First-principles data

1. InSb2Te4 (R-3m), pH: 7: a Pourbaix diagram (r2SCAN+rVV10, with tabulated energies of ions and oxides) Gibbs free energy relative to the stable Pourbaix phases at 1.23 V and pH 7 3.90 eV atom⁻¹, fraction of non-O, non-H atoms dissolved or released as gas at pH 7 and 1.23 V 79 %, volume of O-bearing solid corrosion products normalized to the volume of material consumed (pH 7, 1.23 V) 0.2
2. Ca4AsCl5 (C2/m), pH: 7: a Pourbaix diagram (r2SCAN, with tabulated energies of ions and oxides) Gibbs free energy relative to the stable Pourbaix phases at 1.23 V and pH 7 1.75 eV atom⁻¹, fraction of non-O, non-H atoms dissolved or released as gas at pH 7 and 1.23 V 100 %, volume of O-bearing solid corrosion products normalized to the volume of material consumed (pH 7, 1.23 V) 0.0
3. RbSc7Ta2B16O2 (R-3m), pH: 7: a Pourbaix diagram (r2SCAN+rVV10, with tabulated energies of ions and oxides) Gibbs free energy relative to the stable Pourbaix phases at 1.23 V and pH 7 5.89 eV atom⁻¹, fraction of non-O, non-H atoms dissolved or released as gas at pH 7 and 1.23 V 65 %, volume of O-bearing solid corrosion products normalized to the volume of material consumed (pH 7, 1.23 V) 1.0
4. MoAlB MAB phase (Cmcm), pH: 7: a Pourbaix diagram (r2SCAN, with tabulated energies of ions and oxides) Gibbs free energy relative to the stable Pourbaix phases at 1.23 V and pH 7 6.98 eV atom⁻¹, fraction of non-O, non-H atoms dissolved or released as gas at pH 7 and 1.23 V 67 %